* defect chalcopyrite ZnGa2Se4 [I-4]: PET-OMAD-S (machine-learned potential) incompressibility 41 GPa [observed: ZnGa2Se4 (defect stannite, I-42m): bulk modulus 47 GPa (powder, 300 K, high-pressure X-ray diffraction)]
* Sr₂NiTaO₆ [C2/c]: r²SCAN+U formation energy -2.8 eV per atom
* WMn₂Co₄Ge [I4₁/amd]: r2SCAN ρ_calc 10.22 g cm⁻³, cohesive energy 4.82 eV per atom, density of states at the Fermi energy 0.16 per eV per atom
* RbSbF6 [R-3]: r2SCAN ρ_calc 4.14 g cm⁻³, formation energy with respect to competing phases -272 meV per atom, cohesive energy 3.86 eV per atom
* KClO₄ [I4₁/a]: HSE06 computed smallest direct gap 7.81 eV [observed: KClO4 (Pnma): band gap 6.0 eV (approximate value)]
* Ca₂MnRuGe₂ [P4̄m2]: r2SCAN ρ_calc 5.17 g cm⁻³, cohesive energy 4.12 eV per atom, density of states at the Fermi energy 0.459 per eV per atom
* β-cristobalite SiO₂ [I4̄2d]: PBEsol a-axis lattice constant 5.002 angstrom, cell parameter along the c axis 7.352 angstrom, ρ_calc 2.169 g cm⁻³, mean nearest-neighbour (NN) spacing 1.621 angstrom, minimum distance from Si to its nearest neighbors 1.621 angstrom, largest Si–ligand distance in the first coordination shell 1.621 angstrom [observed: a = 5.07, c = 7.17 Å (β-cristobalite); SiO2 (phase not stated): density 2.65 g/cm³ (crystalline)]
* Cu2SiO4 [I-42m]: r2SCAN incompressibility 116 GPa
* Mg₃Rh₈Tl₄Sn₃ [P4/mmm]: r2SCAN formation energy -0.4 eV per atom
* rutile ZnF₂: PBEsol lowest optical-branch frequency at the BZ center (negative for an imaginary mode) 61.37 cm⁻¹, directionally averaged lattice thermal conductivity κ_L at 300 K 7.700 W m-1 K-1, lattice thermal conductivity κ_⊥ (normal to c) at 300 K 6.739 W m-1 K-1, κ_ph ∥ c at 300 K 9.620 W m-1 K-1, orientation-averaged phonon thermal conductivity at 300 K for isotopically pure material 7.780 W m-1 K-1
* Pt₃Ga₅As [I4̄m2]: PBEsol net spin moment 0.0 Bohr magnetons per atom
* LiLaSnP₂ [I4̄m2]: r2SCAN net spin moment 0.0 Bohr magnetons per atom
* scheelite-type LuPO₄: r2SCAN ε_∞ (r2SCAN) 3.46
* Cs₂Rb₃AgAu₄ [R3̄m]: r²SCAN+rVV10 ρ_calc 6.72 g cm⁻³, formation energy with respect to competing phases 69 meV per atom, cohesive energy 2.42 eV per atom, density of states at the Fermi energy 0.00 per eV per atom
* SrNiSb [Pnma]: r2SCAN volume per atom 23 Å³/atom
* Mn₈Ni₃Zn₅ [Pm3̄m]: r2SCAN highest magnetic moment on any atom 3.73 Bohr magnetons, saturation magnetisation μ_0M_s 1.74 T, magnitude of the spin polarisation P at the Fermi energy 18 %, energy of the lowest non-ferromagnetic order relative to the ferromagnetic state 23 meV per magnetic atom